Computed values

r2SCAN meta-GGA run on Cu2(AsO4)Cl [P2_1/m] finished: calculated least direct gap = 0.98 eV
DFT (PBEsol) run on HfVMoC2 [R3m] finished: density of states within about 0.2 eV of the Fermi level = 0.313 states/eV per atom, shear modulus (Hill average) = 141.3 GPa, Young's modulus (Hill average) = 354.2 GPa, elastic constant C11 = 448.6 GPa, elastic constant C12 = 111.3 GPa, elastic constant C13 = 145.8 GPa
r2SCAN+D4, averaged at 300 K run on Cu2WSe4 [I-42m] finished: mean hole mass = 1.05 mₑ
PET-OMat-S (machine-learned potential) run on zinc blende BN, uniaxial [110] strain of -3% finished: mean lattice thermal conductivity at 300 K = 850.1 W/(m K), mean lattice thermal conductivity at 300 K with a single isotope of each element = 1744 W/(m K); vs experiment: unstrained BN (cubic, F-43m): thermal conductivity = 740 W/(m K) (296 K)
r2SCAN+rVV10 run on AlPO4 [P-43n] finished: lowest optical vibration at Γ = 66 cm⁻¹, highest vibration at Γ, with the longitudinal shift = 1241 cm⁻¹
DFT (PBE) run on MnRhAs [P4/nmm] finished: volume = 15.3 Å³ per atom; vs experiment: MnRhAs (P-62m): volume = 15.02 Å³/atom (diffraction)
r2SCAN meta-GGA run on Ag2NiO2 [P-31m] finished: largest atomic moment = 1.58 μB, magnetisation = 0.00 T, size of the spin polarisation at Fermi level = 0.0 %, lead of parallel spins over the best other order = -5 meV per magnetic atom
DFT (PBEsol) run on Zr2VCN2 [I4mm] (remark: doubtful) finished: lowest optical phonon at the zone centre (negative if imaginary) = 69.65 cm⁻¹
DFT-LDA run on GaBP2 [R3m] finished: formation energy = -0.17 eV per atom
HSE06@PBE run on zinc-blende ZnS [F-43m], +2.4% biaxial strain in the (001) plane, other dimensions held finished: calculated band gap = 3.12 eV; vs experiment: unstrained ZnS (zincblende, F-43m): band gap = 3.85 eV (19 K, measured value quoted from literature)
PET-OMat-S (machine-learned potential) run on ZrVC2 [P4/mmm] finished: bulk modulus = 237 GPa
r2SCAN meta-GGA run on Li2BeO2 [I-42d] finished: magnetic moment = 0.00 μB per atom
r2SCAN+rVV10 run on Y2Ni2I [Cmcm] (remark: the magnetic order is undecided) finished: magnetic moment = 0.00 μB per atom
VASP (PBEsol with hybrid band edges) run on 10^20.2 cm⁻³ Al-doped 4H-SiC from growth at 2200 °C and anion share 1 (remark: in holes, at the solubility limit) finished: log10 of the doping limit per cm³ = 18.02
r2SCAN meta-GGA run on Na2CaHfO4 [Cm] finished: volume = 12.7 Å³ per atom
PBE+D3(BJ) run on VSnS3Se [P2_1/m], ultrathin sheet, 2 monolayers finished: cleavage energy = 0.39 J/m²
r2SCAN meta-GGA run on CuAlCr4S8 [I-4m2], neutral Cu on the S site (next to 1 Al and 3 Cr), 28-atom cell, chemical potentials of the pure elements (remark: doubtful: it includes the strain energy of another functional's geometry) finished: formation energy = 4.56 eV
PET-MAD-S 1.6 (machine-learned potential) run on Li3Sb [Fm-3m], -1% uniaxial strain along [111] finished: energy relative to the unstrained cell = 0.502 meV/atom, uniaxial stress, positive in tension = -0.961 GPa
r2SCAN meta-GGA run on CuAl3As2Se2 [P-4m2] finished: calculated band gap = 1.39 eV
GW (G₀W₀@r2SCAN) run on α-CdIn2Se4 finished: calculated band gap = 2.10 eV; vs experiment: band gap = 1.61 eV (pseudocubic, 300 K, indirect, optical)
r2SCAN meta-GGA run on BaGa4As4O13 [I-4] finished: volume = 20.0 Å³ per atom
r2SCAN meta-GGA run on MoV3O8 [Cm] finished: magnetic moment = 0.42 μB per atom
r2SCAN+rVV10 run on Li2Ti2NbF15 [I4/m] finished: formation energy = -3.49 eV per atom
r2SCAN meta-GGA run on La2LuAl [Cmcm] finished: formation energy = -0.21 eV per atom
HSE06 hybrid DFT run on Rb3LuO3 [C2/m] finished: calculated band gap = 3.46 eV
r2SCAN meta-GGA run on Li9NS3 [Pm-3m] finished: electron effective mass = 0.39 electron masses
rev-vdW-DF2 run on MnBi2S4 [R-3m], sheet, 2 layers finished: cleavage energy = 0.29 J/m²
r2SCAN meta-GGA run on ordered RuGe0.5Si0.5, film, in (100) orientation,, ca. 10 Å thick, outermost germanium exchanged for tin finished: work function = 4.43 eV
r2SCAN+U run on Cs2ZnMnO4 [Pc] finished: largest atomic moment = 2.45 μB, magnetisation = 0.24 T, lead of parallel spins over the best other order = 9 meV per magnetic atom
Boltzmann equation in PET-MAD, on a structure that the potential relaxed and DFT didn't run on Cs2KLi3Sb2 [R3m], temperature: 300 finished: share of the lattice thermal conductivity that is tunnelling between modes at 300 K by the Boltzmann equation in a learned potential = 23 %, share of the heat-carrying phonons' scattering that is by four-phonon collisions at 300 K by the Boltzmann equation in a learned potential = 14 %, free path beyond which half of the heat is carried at 300 K by the Boltzmann equation in a learned potential = 1.9 nm
DFT (PBEsol) run on InTe [Fm-3m] finished: lattice constant a = 6.159 Å, density = 6.893 g/cm³, mean distance to the nearest neighbour = 3.079 Å; vs experiment: a = 6.177 Å (298 K); InTe (tetragonal, I4/mcm): density = 6.29 g/cm³
r2SCAN meta-GGA run on Cu2ZnGeO4 [Pc] finished: density = 5.78 g/cm³, energy above competing phases = 138 meV/atom, cohesive energy = 4.22 eV/atom